{"compound": "glassy Sn19.2Al7.1W6.2O67.5", "method": "r²SCAN+rVV10", "remark": "a learned potential made the glass; this method failed its lab check; its conductivities tend to be low", "harmonic (Allen-Feldman) thermal conductivity at 100 K [W/(m·K)]": 0.377, "harmonic (Allen-Feldman) thermal conductivity at 150 K [W/(m·K)]": 0.506, "harmonic (Allen-Feldman) thermal conductivity at 200 K [W/(m·K)]": 0.597, "harmonic (Allen-Feldman) thermal conductivity at 250 K [W/(m·K)]": 0.663, "harmonic (Allen-Feldman) thermal conductivity at 400 K [W/(m·K)]": 0.773, "harmonic (Allen-Feldman) thermal conductivity at 500 K [W/(m·K)]": 0.809}
{"compound": "monoclinic KNd(SO4)2·H2O", "space_group": "P2_1/c", "method": "r2SCAN meta-GGA", "shortest H–O distance [angstrom]": 0.97, "shortest S–O distance [angstrom]": 1.47, "shortest Nd–O distance [angstrom]": 2.41, "shortest K–O distance [angstrom]": 2.78}
{"compound": "tetragonal CaAg2Al2", "space_group": "P4/nmm", "method": "r2SCAN meta-GGA", "PDOS(EF) of calcium 3d orbitals per eV per atom of Ca": 0.47, "PDOS(EF) of silver 4d orbitals per eV per atom of Ag": 0.067, "PDOS(EF) of aluminum 3p orbitals per eV per atom of Al": 0.63}
{"compound": "tetragonal TiAu4", "space_group": "I4/m", "method": "DFT (PBEsol)", "remark": "without LO-TO splitting", "maximum zone-center phonon frequency (no LO-TO splitting) [cm^-1]": 208}
{"compound": "SrMgB2O5", "space_group": "P21/c", "system": "La on Sr's site", "method": "HSE06 hybrid DFT", "(−1/+1) defect level above the top of the valence band [eV]": 5.40, "(−1/+1) defect level below the bottom of the conduction band [eV]": 1.22}
{"compound": "spinel Lu2CdS4", "method": "r2SCAN meta-GGA", "DOS-weighted average of E − E_VBM over occupied S 3p states [eV]": -1.93}
{"compound": "orthorhombic Na2LiGaAs2(010) surface", "space_group": "Cmce", "system": "Na termination above As, from the bulk band edges", "method": "r2SCAN meta-GGA", "surface electron affinity [eV]": 1.44}
{"compound": "glassy GeTeSe (atomic ratio Ge:Te:Se = 49:29:22)", "method": "r²SCAN+rVV10", "remark": "a learned potential made the glass", "isochoric specific heat capacity from harmonic phonons at 500 K [kJ/(kg K)]": 0.273, "isochoric specific heat capacity from harmonic phonons at 600 K [kJ/(kg K)]": 0.275}
{"compound": "Cu2Mn2O7", "space_group": "C2/c", "method": "r²SCAN+U", "largest sphere-integrated spin magnetisation [μ_B]": 1.43, "ΔE (lowest non-altermagnetic order minus lowest altermagnetic order) [meV per magnetic atom]": -25}
{"compound": "Fm-3m Pt(100) on P4/mmm TaRu(101), fit 4", "method": "r²SCAN+rVV10", "work of separation W_sep [J/m^2]": 5.47, "shortest interfacial contact distance [angstrom]": 2.47, "work function of Pt minus that of TaRu [eV]": 1.07}
{"compound": "tetragonal CdGa2O4", "space_group": "P-42m", "system": "(001) biaxial strain, ε = +2.4%", "measured": "unstrained CdGa2O4 (Fd-3m): band gap 3.5 eV (powder, diffuse reflectance)", "method": "HSE06 hybrid DFT", "computed lowest direct band-gap energy E_dir [eV]": 3.079}
{"compound": "tetragonal LaAgOS", "space_group": "P4/nmm", "system": "holes in the valence band", "method": "r²SCAN + SOC", "(S²σ/τ)_max at T = 300 K [×10¹⁰ W/(m K² s)]": 9.5, "(S²σ/τ)_max at T = 600 K [×10¹⁰ W/(m K² s)]": 22, "(S²σ/τ)_max at T = 900 K [×10¹⁰ W/(m K² s)]": 33}